DFT results

HSE06+BSE run on SrPtO3 (P6322) finished: E_X (lowest bright state) = 3.264 eV
r2SCANh run on rhombohedral CdMgO2 (R-3m) finished: cell volume per atom = 11.1 Å³/atom
r2SCAN meta-GGA run on orthorhombic In5NP3As (Imm2), -3% uniaxial strain along [100] (remark: without LO-TO splitting) finished: highest-frequency Γ mode without LO–TO splitting = 418 1/cm
r2SCAN with HSE06 band edges run on SrCa(CO3)2 (Pmc21), Cl on O's site, site 2b at 0.5 0.15 0.88, in the growth that favours it most (remark: further charges may be stable) finished: defect formation enthalpy with the Fermi energy at midgap = 3.19 eV
r2SCAN+rVV10 run on a-Ge0.34Te0.42Se0.24 (remark: a learned potential made the glass; this method failed its lab check; its conductivities tend to be low) finished: κ_AF(600 K) = 0.136 W/m·K
r2SCAN+rVV10 run on Ag2BeSnSe4 (I-4), self-trapped electron (remark: no self-trapped carrier was found) finished: energy gain of the trapped state over the delocalized state = 0.00 eV
r2SCAN+rVV10 run on amorphous zirconium magnesium strontium oxynitride (Mg/(Zr+Mg+Sr) = 0.12, Sr/(Zr+Mg+Sr) = 0.08, N/(N+O) = 0.06) (remark: a learned potential made the glass) finished: mean Born charge of Mg = 2.15 e, mean Born charge of N = -3.14 e, mean Born charge of O = -2.53 e, mean Born charge of Sr = 2.68 e, mean Born charge of Zr = 5.01 e
r2SCAN+U+rVV10 shifted to the HSE06 gap run on trigonal FeCeI6 (P-31m) finished: n(0) = 2.33, ε_∞ = 5.45, n(589 nm) = 2.84, long-wavelength refractive-index anisotropy = 0.193, optical birefringence at 589 nm = 0.497, direct optical absorption onset E_onset at 1 μm⁻¹ = 1.77 eV
r2SCAN meta-GGA run on tetragonal hafnium germanate (I41/a), +1.2% uniaxial strain along [100] finished: unit cell dimension c = 10.49 Å, density = 8.404 g/cm3, mean distance to the closest neighbouring atom = 1.834 Å, smallest first-neighbour distance of germanium = 1.772 Å, maximum first-shell Ge–neighbour separation r_max = 1.776 Å, mean transverse strain ε_trans = -0.362 % [observed: unstrained HfGeO4 (I41/a): a = 4.862, c = 10.497 Å]
r2SCAN meta-GGA run on BaC2O2N2 (R-3c), at 300 K finished: lattice contribution to the thermal conductivity parallel to a = 1.5 W/m·K, lattice thermal conductivity along [010] = 1.5 W/m·K, κ_ph ∥ c = 1.2 W/m·K
r2SCAN meta-GGA run on berlinite (AlPO4) (P3121) finished: n(Al 3p) per atom summed over filled states = 0.7, band center ε_3p − E_VBM of occupied Al states = -4.32 eV, n(P 3p) per atom summed over filled states = 1.1, band center ε_3p − E_VBM of occupied P states = -5.13 eV, n(O 2p) per atom summed over filled states = 5.1, band center ε_2p − E_VBM of occupied O states = -2.63 eV
r2SCAN+rVV10 run on NaAg2IrCl8 (P2/m) finished: Ag magnetic moment = 0.26 Bohr magnetons, Ir magnetic moment = 0.38 Bohr magnetons